{"compound": "tetragonal CdAgCsTe2", "space_group": "I-4m2", "system": "Zn_Cd, sublattice concentration 1/5", "method": "r2SCAN", "calculated maximum gap around the Fermi energy [eV]": 1.361, "calculated E_gap (HOMO-LUMO) [eV]": 1.361}
{"compound": "Ba2LaRuO6", "space_group": "R-3", "system": "Ta substituting for Ba, 1 in 6", "method": "HSE06", "remark": "doubtful", "calculated maximum gap around the Fermi energy [eV]": 0.798, "calculated E_gap (HOMO-LUMO) [eV]": 0.798}
{"compound": "monoclinic ordered AlP0.4As0.2Sb0.4", "space_group": "Cm", "method": "r2SCAN", "calculated maximum gap around the Fermi energy [eV]": 0.639, "calculated E_gap (HOMO-LUMO) [eV]": 0.639}
{"compound": "tetragonal LaSi2TaO8", "space_group": "I-4", "system": "Cl_O (site 2 of 2), sublattice concentration 1/32", "method": "HSE06", "calculated maximum gap around the Fermi energy [eV]": 3.121, "calculated E_gap (HOMO-LUMO) [eV]": 1.524, "total magnetic moment per cell [μB]": 1, "maximum local spin moment [μB]": 0.395}
{"compound": "NaLiBe2P2", "space_group": "P-3m1", "method": "DSH", "calculated maximum gap around the Fermi energy [eV]": 2.492, "calculated E_gap (HOMO-LUMO) [eV]": 2.492}
{"compound": "NaAuO2", "space_group": "Cmcm", "system": "neutral O interstitial, 48-atom cell", "method": "evGW0@r2SCAN", "calculated maximum gap around the Fermi energy [eV]": 3.582, "calculated E_gap (HOMO-LUMO) [eV]": 3.582}
{"compound": "monoclinic ordered Sc0.5Ga0.125Al0.375N", "space_group": "Cm", "system": "Mg_Sc (site 4 of 4), sublattice concentration 1/8", "method": "HSE06", "calculated maximum gap around the Fermi energy [eV]": 3.356, "calculated E_gap (HOMO-LUMO) [eV]": 0.000}
{"compound": "Ga5AlP4As2", "space_group": "Pm", "system": "Pb substituting for Ga (site 3 of 5), 20% Pb", "method": "r2SCAN+rVV10", "calculated maximum gap around the Fermi energy [eV]": 0.412, "calculated E_gap (HOMO-LUMO) [eV]": 0.000}
{"compound": "tetragonal CaKAs", "space_group": "P4/nmm", "system": "neutral V_As, 24-site supercell", "method": "r2SCAN", "calculated maximum gap around the Fermi energy [eV]": 0.507, "calculated E_gap (HOMO-LUMO) [eV]": 0.363}
{"compound": "orthorhombic TlK", "space_group": "Cmce", "system": "neutral O_i, 24-site supercell", "method": "HSE06", "calculated maximum gap around the Fermi energy [eV]": 0.449, "calculated E_gap (HOMO-LUMO) [eV]": 0.449}
{"compound": "TaIrGe", "space_group": "F-43m", "expt.": "band gap = 1.64 eV (cubic half-Heusler (LiAlSi-type), ceramic, 300 K, UV-vis diffuse reflectance)", "method": "HSE06", "calculated maximum gap around the Fermi energy [eV]": 1.624, "calculated E_gap (HOMO-LUMO) [eV]": 1.624}
{"compound": "orthorhombic InTaO4 (indium tantalate)", "space_group": "Pnc2", "system": "Hg_In, sublattice concentration 1/4", "method": "rev-vdW-DF2", "calculated maximum gap around the Fermi energy [eV]": 2.355, "calculated E_gap (HOMO-LUMO) [eV]": 0.217}
{"compound": "rhombohedral B4PAs2Sb", "space_group": "R3m", "system": "Si_B (next to 4 As), sublattice concentration 1/16", "method": "PBEsol+D3", "calculated maximum gap around the Fermi energy [eV]": 0.433, "calculated E_gap (HOMO-LUMO) [eV]": 0.000}
{"compound": "BeZnTe2", "space_group": "P-4m2", "method": "revPBE0", "calculated maximum gap around the Fermi energy [eV]": 3.167, "calculated E_gap (HOMO-LUMO) [eV]": 3.167}
{"compound": "monoclinic AlGa3In2P6", "space_group": "Pm", "method": "HSE06", "calculated maximum gap around the Fermi energy [eV]": 2.075, "calculated E_gap (HOMO-LUMO) [eV]": 2.075}
{"compound": "In2Ga2P3As", "space_group": "Fmm2", "method": "PBEsol", "calculated maximum gap around the Fermi energy [eV]": 0.593, "calculated E_gap (HOMO-LUMO) [eV]": 0.593}